composition & method & unit cell volume [Å³] \\
\hline
Zn2SiO4 (willemite, R-3, hexagonal axes, 126 atoms per cell, 298 K) & experiment & 1565 \\
LaB2Ru3 (P6/mmm, 6 atoms per cell, diffraction) & experiment & 81.78 \\
DyI3 (hexagonal, R-3, hexagonal axes, Z = 6) & experiment & 1012 \\
FeCr2S4 (spinel, Fd-3m, 56 atoms per cell) & experiment & 998.5 \\
Ba2FeSi2O7 (P-421m, Z = 2, 1.7 K, neutron powder diffraction) & experiment & 369.2 \\
ZnHg3S2Cl4 (hexagonal, P63mc, 20 atoms per cell) & experiment & 494.8 \\
K2Cr2O7 (P-1, Z = 4, 296 K, diffraction) & experiment & 725.4 \\
YGe (Cmcm, Z = 4, powder, diffraction) & experiment & 179.6 \\
ScBe13 (NaZn13 type, Fm-3c, 112 atoms per cell) & experiment & 1030 \\
ZrP (Fm-3m, 8 atoms per cell, diffraction) & experiment & 146.4 \\
HfPbO3 (Pbam, 40 atoms per cell, diffraction) & experiment & 564.8 \\
ThSi2 (I41/amd, Z = 4, diffraction) & experiment & 244.2 \\